Simulation summary

Calculations on zinc-blende beryllium monosulfide with DFT-r2SCAN yield an optical dielectric constant calculated with r2SCAN of 4.94.
With r2SCAN+rVV10, we obtain for Bi₂TeI (R3̄m) a shear modulus G of 11.7 GPa, a modulus of elasticity of 30.0 GPa, a Poisson ratio of 0.28, a ρ of 7.32 g cm⁻³, a bulk modulus under hydrostatic loading of 20.0 GPa and a universal anisotropy factor A_U of 2.1. Experimentally, it has a bulk modulus of 37 GPa (powder, synchrotron XRD in a diamond anvil cell).